Simulation summary

Task: estimate the HSE06 with spin–orbit coupling result for holes in Ag3InAl2Se6 [I-4].
Answer: maximum S²σ/τ at 300 K for abs(S) ≥ 100 μV/K 6.7 ×10¹⁰ W/(m K² s)

Task: estimate the DFT (r2SCAN) result for the (100) facet of Rh$_{6}$AgIn$_{5}$ [#65].
Answer: γ$_{surf}$ 1.5 J/m2

Q: What does MACE-MPA-0 (machine-learned potential) give for In$_{2}$BNP$_{2}$ [#8]?
A: The lowest zone-center optical phonon frequency (negative if imaginary) is 67.36 1/cm.

Task: estimate the MS-PBEl result for Pd$_{3}$NiAu$_{2}$ [#123] (magnetic moments reversed on every other (110) plane).
Answer: net spin moment 0.0 Bohr magnetons per atom

Task: estimate the DFT (r2SCAN) result for Ba$_{3}$PoO$_{6}$ [#14].
Answer: E(VB) − E(VB−1) 0.00 eV

Task: estimate the DFT (r2SCAN) result for ordered Mg$_{0.5}$Zn$_{0.5}$Te [#8] (remark: signs depend on the cell's orientation).
Answer: SHG coefficient d$_{31}$ -17.4 pm/V, SHG coefficient d$_{11}$ -14.3 pm/V, SHG coefficient d$_{12}$ 11.6 pm/V, SHG coefficient d$_{33}$ 7.56 pm/V, SHG coefficient d$_{32}$ 4.71 pm/V and SHG coefficient d$_{13}$ -2.13 pm/V

Task: estimate the DFT (r2SCAN) result for Mg$_{8}$Ir$_{2}$Bi$_{3}$ [#65].
Answer: E$_{form}$ -0.2 eV/atom

Q: What does r2SCAN with spin–orbit coupling give for n-type conduction in BaAl$_{2}$Ti$_{2}$O$_{8}$ [#147] (remark: The electrons are so heavy that they may hop rather than move in bands, which the calculation assumes)?
A: The S at carrier concentration 1e+18 cm⁻³ and T = 900 K is -883 μV K⁻¹, the S at carrier concentration 1e+19 cm⁻³ and T = 900 K is -684 μV K⁻¹, the S at carrier concentration 1e+20 cm⁻³ and T = 900 K is -486 μV K⁻¹ and the S at carrier concentration 1e+21 cm⁻³ and T = 900 K is -286 μV K⁻¹.

Q: What does DFT (r2SCAN) give for Cu$_{3}$Mn$_{4}$S$_{8}$ [#8]?
A: The mean Bader effective charge Q$_{B}$ of Cu is 0.58 e, the mean Bader effective charge Q$_{B}$ of Mn is 1.30 e and the mean Bader effective charge Q$_{B}$ of S is -0.87 e.

Measurements on K3VO4 (I-42m) find a volume of 17.82 Å³/atom (diffraction).
Q: What does DFT (r2SCAN) give for tripotassium orthovanadate [#121]?
A: The mean atomic volume is 20 A^3/atom.

Task: estimate the r2SCAN+rVV10 with HSE06 band edges result for BaWO$_{4}$(001) deposited on Sr$_{2}$TiO$_{4}$(001).
Answer: valence-band edge of BaWO$_{4}$ above that of Sr$_{2}$TiO$_{4}$ -1.71 eV and conduction-band edge of BaWO$_{4}$ above that of Sr$_{2}$TiO$_{4}$ 0.968 eV

Task: estimate the SCAN result for Na$_{3}$TaSe$_{4}$ [#121] (keeping the Na$_{3}$TaS$_{4}$ lattice).
Answer: calculated min. direct gap 2.942 eV

Q: What does HSE06 with spin–orbit coupling give for free holes in Sr$_{2}$Pd$_{3}$P$_{3}$ [#71]?
A: The S at carrier concentration 1e+18 cm⁻³ and T = 600 K is -2 μV K⁻¹, the S at carrier concentration 1e+19 cm⁻³ and T = 600 K is -2 μV K⁻¹, the S at carrier concentration 1e+20 cm⁻³ and T = 600 K is -2 μV K⁻¹ and the S at carrier concentration 1e+21 cm⁻³ and T = 600 K is -5 μV K⁻¹.

Q: What does DFT (r2SCAN) give for Ba$_{2}$PdCuSn$_{4}$ [#38]?
A: The mean Bader effective charge Q$_{B}$ of Ba is 1.25 e, the mean Bader effective charge Q$_{B}$ of Pd is -0.88 e, the mean Bader effective charge Q$_{B}$ of Cu is -0.40 e and the mean Bader effective charge Q$_{B}$ of Sn is -0.31 e.

Q: What does DD-r2SCANH with spin-orbit coupling give for ZnWO4 [P2/c]?
A: The E$_{g}$^dir − E$_{g}$ (DD-r2SCANH) is 0.04 eV.

Task: estimate the r2SCAN-L result for Mo2Si [I4/mmm].
Answer: E$_{form}$ -0.1 eV/atom

Task: estimate the DFT (LDA) result for Sc$_{4}$AsSe$_{3}$ [#65] (biaxially strained by +3% in the (001) plane, cell otherwise fixed).
Answer: DOS near E$_{F}$ (about ±0.2 eV) 0.538 states/eV per atom

Q: What does r2SCAN+rVV10 give for MnPdTe$_{6}$ [#148]?
A: The Fermi-level density of states g(E$_{F}$) in the presence of SOC is 0.49 per eV per atom.

Task: estimate the DFT (r2SCAN) result for La$_{2}$RuIr$_{3}$As$_{4}$ [#115].
Answer: La-5d N(E$_{F}$) per eV per La atom 0.50, La-4f N(E$_{F}$) per eV per La atom 0.087, Ru-4d N(E$_{F}$) per eV per Ru atom 0.60, Ir-5d N(E$_{F}$) per eV per Ir atom 0.31, As-4s N(E$_{F}$) per eV per As atom 0.032 and As-4p N(E$_{F}$) per eV per As atom 0.21

Q: What does DFT (r2SCAN) give for Ti3Co2Zn3 [P-62m]?
A: The L* is 81, the redness (a*) is -3, the CIELAB yellow-blue coordinate b* is 5 and the CIELAB chroma C* is 6.

Q: What does DFT (r2SCAN) give for SrCa$_{2}$N$_{2}$ [#164] (evaluated at temperature T = 300 K)?
A: The grain-interior phonon thermal conductivity parallel to a at 100 nm grain size is 2.9 W m⁻¹ K⁻¹, the b-axis κ$_{ph}$ within one 100 nm crystallite is 2.9 W m⁻¹ K⁻¹ and the grain-interior phonon thermal conductivity parallel to c at 100 nm grain size is 2.7 W m⁻¹ K⁻¹.

Task: estimate the PBEsol+DMFT at 600 K with a fixed double counting, paramagnetic result for Nb$_{4}$Mn$_{6}$CoSi [#164] (double counting: fixed, bands: pbesol, kelvin: 600).
Answer: energy gap from paramagnetic DMFT 0.0 eV, mass enhancement m*/m from DFT+DMFT 1.48, Sommerfeld constant per formula unit calculated within DMFT 50.8 mJ/(mol K²), max. long-lived local moment m$_{z}$ (DMFT, PM phase) 0.56 μ_B and largest equal-time local moment along one axis in DMFT 2.07 μ_B

Task: estimate the r2SCAN+rVV10 result for CrTi$_{2}$S$_{6}$ [#12].
Answer: average on-site IFC (Cr) 153 N/m, average on-site IFC (Ti) 144 N/m and average on-site IFC (S) 132 N/m

Q: What does HSE06 with spin–orbit coupling give for BaAu2SnSeS3 [P1]?
A: The S$_{undoped}$(900 K) is 5 μV K⁻¹.

Q: What does DFT (r2SCAN) give for LaRh$_{2}$AsP [#129]?
A: The ħω_p (intraband, unscreened) is 3.29 eV, the minimum unscreened plasma energy over polarizations is 2.18 eV, the lowest-energy plasmon is 16.86 eV, the −Re(ε)/Im(ε) at a wavelength of 633 nm is 0.05, the solar absorptance α$_{s}$ (opaque) is 49 % and the daylight transmission at 10 nm thickness is 34 %.

Q: What does r2SCAN+rVV10 give for ZrTiTe3 [P21/m] (remark: metallic, and in good metals electrons carry most of the heat)?
A: The bulk modulus divided by modulus of rigidity is 1.55, the longitudinal elastic wave velocity (v$_{l}$) is 3.76 km/s, the speed of sound (transverse waves) is 2.22 km/s, the average speed of sound is 2.46 km/s, the θ$_{D}$ is 244 K and the minimum lattice contribution to the thermal conductivity is 0.51 W m⁻¹ K⁻¹.

Q: What does DFT (r2SCAN) give for BaPtGe$_{2}$ [#63]?
A: The spectral reflectance R(λ) at 450 nm is 43 %, the spectral reflectance R(λ) at 550 nm is 43 %, the spectral reflectance R(λ) at 633 nm is 46 % and the spectral reflectance R(λ) at 650 nm is 47 %.

Q: What does Boltzmann equation in r2SCAN+U, with Ni's mass set to 24.3 give for nickel orthogermanate [#227] (temperature: 300, mass of: Ni, mass: 24.3)?
A: The mean relative phonon linewidth at 300 K (BTE, r2SCAN+U, one element's mass changed) is 0.60 %, the off-diagonal fraction of the phonon thermal conductivity at 300 K in an r2SCAN+U BTE calculation with the mass of one atomic species changed is 2.00 %, the 4ph share of the total scattering rate of heat-carrying phonons at 300 K (r2SCAN+U phonon BTE, mass substitution on one element) is 3.0 % and the Λ$_{50}$ at 300 K (phonon BTE, r2SCAN+U, mass of one element changed) is 101.0 nm.

Q: What does DFT (r2SCAN) give for Cu2FeSnSe4 [I-42m]?
A: The square root of the c-axis mean-square displacement (MSD) of Cu at 298 K is 0.137 angstrom, the rms displacement of Cu perpendicular to c at 298 K is 0.130 angstrom, the square root of the c-axis mean-square displacement (MSD) of Fe at 298 K is 0.113 angstrom, the rms displacement of Fe perpendicular to c at 298 K is 0.108 angstrom, the square root of the c-axis mean-square displacement (MSD) of Sn at 298 K is 0.104 angstrom and the rms displacement of Sn perpendicular to c at 298 K is 0.101 angstrom.

Task: estimate the HSE06+D3 result for GaCl2I [C2/m] (at 3 GPa).
Answer: mean atomic volume 28 A^3/atom

Q: What does DFT (r2SCAN) give for MgAlO(PO$_{4}$) [#14]?
A: The P–O nearest-neighbor distance is 1.53 angstrom, the Al–O nearest-neighbor distance is 1.74 angstrom and the Mg–O nearest-neighbor distance is 2.02 angstrom.

Q: What does r2SCAN with HSE06 band edges give for ZrW$_{2}$ on AlSb(001) (remark: this method failed its lab check)?
A: The barrier height Φ$_{Bn}$ is 0.96 eV and the barrier height Φ$_{Bp}$ is 0.61 eV.